DFT results

Task: estimate the r2SCAN meta-GGA result for the Ca-Mg-Bi compound CaMg14Bi in Amm2, no. 38.
Answer: energy above hull 99 meV/atom, cohesive energy 1.81 eV/atom, states at Fermi level 0.38 per eV per atom, unenhanced Sommerfeld coefficient 14.4 mJ/(mol K²), density 2.56 g/cm³ and formation energy with spin-orbit coupling -0.037 eV/atom

Task: estimate the PBEsol+DMFT result for BaSrCaRuO6 in I-4, no. 82.
Answer: electronic heat capacity coefficient γ 50.05 mJ/(mol K²)

Q: What does r²SCAN+U give for CoSO4 in Cmcm?
A: The vibrational entropy (50 K) is 5.4 J/(mol K), the vibrational entropy (100 K) is 24.0 J/(mol K), the vibrational entropy (200 K) is 64.2 J/(mol K), the vibrational entropy (298 K) is 99.0 J/(mol K), the vibrational entropy (600 K) is 178.8 J/(mol K) and the vibrational entropy (1000 K) is 247.8 J/(mol K).
When CoSO4 (Cmcm) is measured, the standard entropy is 110.6 J/(mol K) (powder, 298.15 K, adiabatic calorimetry).

Task: estimate the PET-OMat, harmonic, at constant volume, on a structure that the potential relaxed and DFT didn't result for VPt2Al3 in C2/m.
Answer: harmonic heat capacity at 298 K by a learned potential 136.2 J/(mol K)

Task: estimate the r2SCAN meta-GGA result for the Ca-Au compound CaAu5 in F-43m, no. 216.
Answer: vibrational entropy (50 K) 81.0 J/(mol K), vibrational entropy (100 K) 157.8 J/(mol K), vibrational entropy (200 K) 252.0 J/(mol K), vibrational entropy (298 K) 309.6 J/(mol K), vibrational entropy (600 K) 413.4 J/(mol K) and vibrational entropy (1000 K) 489.6 J/(mol K)

Task: estimate the PBEsol+DMFT result for the W-Ru-In compound WRu2In in Fm-3m, no. 225.
Answer: electronic heat capacity coefficient γ 14.676 mJ/(mol K²)

Task: estimate the r²SCAN+rVV10 result for the barium zinc chloride BaZnCl4 in Pbcn, no. 60.
Answer: vibrational entropy (50 K) 40.2 J/(mol K), vibrational entropy (100 K) 97.8 J/(mol K), vibrational entropy (200 K) 181.2 J/(mol K), vibrational entropy (298 K) 236.4 J/(mol K), vibrational entropy (600 K) 338.4 J/(mol K) and vibrational entropy (1000 K) 414.0 J/(mol K)

Q: What does r²SCAN+rVV10 give for IrSe2F in R3m, no. 160?
A: The isochoric heat capacity (50 K) is 25.2 J/(mol K), the isochoric heat capacity (100 K) is 56.8 J/(mol K), the isochoric heat capacity (200 K) is 82.4 J/(mol K), the isochoric heat capacity (298 K) is 90.4 J/(mol K), the isochoric heat capacity (600 K) is 97.2 J/(mol K) and the isochoric heat capacity (1000 K) is 98.8 J/(mol K).

Task: estimate the PBEsol+DMFT result for the Y-Ru-Zn compound YRu2Zn3 in P6/mmm, no. 191.
Answer: electronic heat capacity coefficient γ 12.042 mJ/(mol K²)

Task: estimate the PBEsol+DMFT at 600 K with a fixed double counting result for the tantalum nickel telluride TaNiTe5 in Cmcm, no. 63.
Answer: magnetic ions' share of the states at the poorer edge of the gap by DMFT, taken as 0 if there is no gap or a wide band sets it 0.00 % and electronic heat capacity coefficient by DMFT 4.34 mJ/(mol K²)

Task: estimate the PBEsol+DMFT result for MoIr3Co2 in P-1.
Answer: electronic heat capacity coefficient γ 25.722 mJ/(mol K²)

Q: What does r2SCAN meta-GGA give for ordered Mg0.5Cd0.5As2 in F222, no. 22?
A: The mean linear thermal expansion coefficient at 300 K is 7.887 10⁻⁶/K, the mean Grüneisen parameter at 300 K is 0.649, the heat capacity at constant pressure at 300 K is 70.83 J/(mol K) and the entropy at 298.15 K is 107.34 J/(mol K).

Task: estimate the PBEsol+DMFT result for the Ti-Co-Ag compound Ti5Co4Ag in P4/mmm, no. 123 (under uniaxial strain of +1% in the [110] direction).
Answer: electronic heat capacity coefficient γ 49.88 mJ/(mol K²)

Q: What does r2SCAN meta-GGA give for the Fe-Rh-Pd compound FeRhPd2 in Pmmn, no. 59?
A: The energy above hull is 74 meV/atom, the cohesive energy is 4.66 eV/atom, the states at Fermi level is 0.64 per eV per atom, the unenhanced Sommerfeld coefficient is 6.00 mJ/(mol K²) and the density is 10.9 g/cm³.

Task: estimate the r2SCAN meta-GGA result for the titanium germanide Ti2Ge in P4/nmm, no. 129.
Answer: energy above hull 25 meV/atom, cohesive energy 5.06 eV/atom, states at Fermi level 0.66 per eV per atom, unenhanced Sommerfeld coefficient 4.65 mJ/(mol K²) and density 5.70 g/cm³

Task: estimate the r2SCAN meta-GGA result for the Fe-Rh-Au compound Fe4Rh5Au in P4/mmm, no. 123.
Answer: energy above hull 1 meV/atom, cohesive energy 5.12 eV/atom, states at Fermi level 0.47 per eV per atom, unenhanced Sommerfeld coefficient 11.0 mJ/(mol K²), density 11.14 g/cm³ and formation energy with spin-orbit coupling -0.188 eV/atom

Task: estimate the DFT (PBEsol) result for monoclinic NiP2 in C2/c.
Answer: lowest optical phonon at the zone centre (negative if imaginary) 98.08 cm⁻¹, mean linear thermal expansion coefficient at 300 K 2.783 10⁻⁶/K, mean Grüneisen parameter at 300 K 0.339, heat capacity at constant pressure at 300 K 62.10 J/(mol K) and entropy at 298.15 K 64.56 J/(mol K)
Experiment gives it a standard entropy of 73.3 J/(mol K) (298 K). Experiment gives NiP2 (cubic pyrite type, Pa-3) a heat capacity of 66.96 J/(mol K) (ceramic, 303.64 K, calorimetry with 4He cooling).

Q: What does r2SCAN meta-GGA give for the manganese rhodium germanide MnRhGe in P-62m, no. 189?
A: The energy above hull is 0.0 meV/atom, the cohesive energy is 4.71 eV/atom, the states at Fermi level is 0.27 per eV per atom, the unenhanced Sommerfeld coefficient is 1.92 mJ/(mol K²) and the density is 8.63 g/cm³.

Task: estimate the r2SCAN meta-GGA result for the yttrium nickel gold boride YNi3AuB in P6/mmm, no. 191.
Answer: energy above hull 0.0 meV/atom, cohesive energy 5.16 eV/atom, states at Fermi level 0.45 per eV per atom, unenhanced Sommerfeld coefficient 6.42 mJ/(mol K²), density 9.71 g/cm³ and formation energy with spin-orbit coupling -0.554 eV/atom

Q: What does r²SCAN+rVV10 give for the barium platinum bromide Ba4Pt2Br in R-3m, no. 166?
A: The energy above hull is 0.0 meV/atom, the cohesive energy is 4.36 eV/atom, the states at Fermi level is 0.44 per eV per atom, the unenhanced Sommerfeld coefficient is 7.35 mJ/(mol K²), the density is 6.20 g/cm³ and the formation energy with spin-orbit coupling is -1.081 eV/atom.

Task: estimate the r2SCAN meta-GGA result for the Cu-Pd compound CuPd in P-6m2, no. 187.
Answer: entropy at 298.15 K 71.50 J/(mol K)

Q: What does r²SCAN+rVV10 give for a-Ge42S38Te20 (remark: a learned potential made the glass)?
A: The vibrational entropy at 300 K is 4.44 k_B per atom and the zero-point energy is 32.6 meV/atom.

Q: What does r2SCAN meta-GGA give for the Y-Cu-Zn compound Y4Cu3Zn in Pmmm, no. 47?
A: The energy above hull is 18 meV/atom, the cohesive energy is 3.96 eV/atom, the states at Fermi level is 0.55 per eV per atom, the unenhanced Sommerfeld coefficient is 10.40 mJ/(mol K²) and the density is 5.99 g/cm³.

Q: What does r²SCAN+rVV10 give for Tl2SeF in P4/nmm, no. 129?
A: The energy above hull is 63 meV/atom, the cohesive energy is 3.14 eV/atom, the states at Fermi level is 0.15 per eV per atom, the unenhanced Sommerfeld coefficient is 1.44 mJ/(mol K²), the density is 8.02 g/cm³ and the formation energy with spin-orbit coupling is -1.007 eV/atom.

Task: estimate the r2SCAN meta-GGA result for the Sc-Zr-Zn compound Sc2ZrZn6 in P6/mmm, no. 191.
Answer: energy above hull 9 meV/atom, cohesive energy 2.90 eV/atom, states at Fermi level 0.54 per eV per atom, unenhanced Sommerfeld coefficient 11.52 mJ/(mol K²) and density 6.20 g/cm³

Q: What does r2SCAN meta-GGA give for the Sr-Pd-Ga compound SrPd2Ga in R-3m, no. 166?
A: The energy above hull is 4 meV/atom, the cohesive energy is 3.97 eV/atom, the states at Fermi level is 0.44 per eV per atom, the unenhanced Sommerfeld coefficient is 4.12 mJ/(mol K²) and the density is 7.92 g/cm³.

Q: What does r2SCAN meta-GGA give for Ba7Ca2 in P-31m?
A: The energy above hull is 5 meV/atom, the cohesive energy is 2.04 eV/atom, the states at Fermi level is 0.78 per eV per atom, the unenhanced Sommerfeld coefficient is 16.65 mJ/(mol K²) and the density is 3.07 g/cm³.

Q: What does r2SCAN meta-GGA give for K2Cu(SO4)Cl2 in Pnma, no. 62?
A: The isochoric heat capacity (50 K) is 67 J/(mol K), the isochoric heat capacity (100 K) is 124 J/(mol K), the isochoric heat capacity (200 K) is 172 J/(mol K), the isochoric heat capacity (298 K) is 196 J/(mol K), the isochoric heat capacity (600 K) is 228 J/(mol K) and the isochoric heat capacity (1000 K) is 241 J/(mol K).

Q: What does PET-OMAD-S (machine-learned potential) give for cubic BaF2 in Fm-3m, no. 225 (starting from the CaF2 prototype)?
A: The lowest optical phonon at the zone centre (negative if imaginary) is 174.6 cm⁻¹, the mean linear thermal expansion coefficient at 300 K is 20.75 10⁻⁶/K, the mean Grüneisen parameter at 300 K is 1.915, the heat capacity at constant pressure at 300 K is 72.57 J/(mol K) and the entropy at 298.15 K is 98.94 J/(mol K).
When it is measured, the Grüneisen parameter is 1.57 (high-temperature value, thermal expansion), the heat capacity is 71.1 J/(mol K) (300.7 K) and the standard entropy is 96.4 J/(mol K) (298 K).

Q: What does PBEsol+DMFT give for the vanadium zirconium tin selenide VZrSnSe6 in R3, no. 146?
A: The electronic heat capacity coefficient γ is 12.591 mJ/(mol K²).

Task: estimate the r²SCAN+U+rVV10 result for humboldtine (FeC2O4·2H2O).
Answer: isochoric heat capacity (50 K) 27 J/(mol K), isochoric heat capacity (100 K) 73 J/(mol K), isochoric heat capacity (200 K) 130 J/(mol K), isochoric heat capacity (298 K) 169 J/(mol K), isochoric heat capacity (600 K) 233 J/(mol K) and isochoric heat capacity (1000 K) 270 J/(mol K)

Q: What does r2SCAN meta-GGA give for Ca3Ga2Sn2SiO12 in I41/acd, no. 142?
A: The vibrational entropy (50 K) is 14 J/(mol K), the vibrational entropy (100 K) is 70 J/(mol K), the vibrational entropy (200 K) is 216 J/(mol K), the vibrational entropy (298 K) is 346 J/(mol K), the vibrational entropy (600 K) is 640 J/(mol K) and the vibrational entropy (1000 K) is 880 J/(mol K).